| Compound | Symmetry | Case | lab value | Theory | Remark | Computed VBM–CBM gap [eV] |
|---|---|---|---|---|---|---|
| orthorhombic holmium manganite | #62 | - | HoMnO3 (P63cm): optical gap = 1.35 eV (powder, absorption edge) | HSE06 hybrid DFT | 4f levels left out | 1.9 |
| rhombohedral barium bismuthate | - | biaxially strained by +2.25% in the (11-20) plane, cell otherwise fixed | - | HSE06 hybrid DFT | doubtful: the cells may differ in a second way, such as a distortion that only some of them made, so their differences needn't come from the stated change | 0.9 |
| cubic Dy1 Ga3 Ru1 | #221 | - | - | r2SCAN meta-GGA | 4f levels left out | 0.0 |
| rhombohedral Bi1 S3 Sc1 | #161 | - | - | HSE06 hybrid DFT | - | 2.4 |
| trigonal ordered Sn0.25Si0.75 | #156 | under an applied pressure of 2 GPa | - | r2SCAN meta-GGA | doubtful: the gap is so narrow that the bands may be crossed or inverted | 0.1 |
| L12-ordered CoPt3 | - | biaxially strained by +3% in the (001) plane, cell otherwise fixed | - | HSE06 hybrid DFT | - | 0.0 |
| orthorhombic lithia | #62 | - | Li2O (Fm-3m): optical gap = 6.6 eV (optical absorption) | mBJ | - | 8.1 |
| tetragonal Hf1 Sn2 Zr2 | #127 | - | - | r2SCAN meta-GGA | - | 0.0 |
| tetragonal Pu2 Tl3 | #139 | - | - | r2SCAN meta-GGA | - | 0.0 |
| monoclinic Np2 Pu1 Se6 Tl3 | #12 | - | - | r2SCAN+rVV10 | - | 0.5 |
| trigonal bismuth(III) oxide | #159 | -3.6% (0001) biaxial strain | unstrained Bi2O3 (phase not stated): band gap = 2.8 eV (300 K, direct) | HSE06 hybrid DFT | - | 2.3 |
| HfCoNiSi3 | R3m | at 4 GPa | - | HSE06 hybrid DFT | - | 0.0 |
| tetragonal In4 Mg3 Sc1 | #139 | - | - | r2SCAN meta-GGA | - | 0.0 |
| CdBeSe2 | Pmc21 | - | - | HSE06 hybrid DFT | - | 2.5 |
| ScPdSi | P-62m | - | ScPdSi (Pnma): band gap = 0 eV (a metal, no gap) | vdW-DF3-opt2 | - | 0.0 |
| rhombohedral bismuth | #166 | - | smallest direct gap = 0.01 eV (0 K, L-point gap of a semimetal, indirect band overlap) | DFT-LDA | - | 0.0 |
| rhombohedral Al1 In1 S6 Zn3 | #146 | - | - | HSE06 hybrid DFT | - | 3.1 |
| gamma''-NbNi3 | #139 | - | - | AM05 | - | 0.0 |
| trigonal Ce1 Cl2 Ge1 La1 | #156 | - | - | HSE06 hybrid DFT | - | 0.8 |
| monoclinic Ag2 Ga5 | #12 | - | - | r2SCAN meta-GGA | - | 0.0 |
| orthorhombic Co7 Ni5 | #25 | - | - | HISS | doubtful: the cell isn't fully relaxed | 0.0 |
| Hf7Zr8GeO32 | I-42m | - | - | HSE06 hybrid DFT | - | 5.6 |
| tetragonal Hf1 In2 Pd1 | #123 | - | - | DFT-LDA | - | 0.0 |
| tetragonal Ba1 Mo1 Se4 | #88 | - | - | evGW@r2SCAN | - | 2.0 |
| cubic Ba4 Nb3 O12 Zn1 | #229 | - | - | HSE06 hybrid DFT | - | 0.0 |
| Cs3AuBr2 | I4/mmm | - | - | r2SCAN+rVV10 | - | 3.0 |
| LiZnPS4 | I-4 | - | band gap = 3.38 eV (powder, optical gap) | HSE06 hybrid DFT | - | 3.9 |
| trigonal Cl6 In2 Zr1 | #162 | under an applied pressure of 3 GPa | - | HSEsol | - | 2.2 |
| cubic Br6 Rb2 U1 | #225 | - | - | HSE06 hybrid DFT | - | 3.0 |
| orthorhombic Ba3 Ge2 Si1 | #62 | - | - | HSE06 hybrid DFT | - | 0.0 |
| Zr2CdN | Cmcm | - | - | HSE06 hybrid DFT | - | 0.0 |
| tetragonal Os3 Pu5 | #140 | - | - | r2SCAN meta-GGA | - | 0.0 |